C16 Zr$_{2}$Ni; optB86b-vdW; E$_{form}$ -0.36 eV atom⁻¹; vs measured: formation enthalpy = -93.5 kJ/mol, or -0.323 eV per atom (by direct synthesis calorimetry)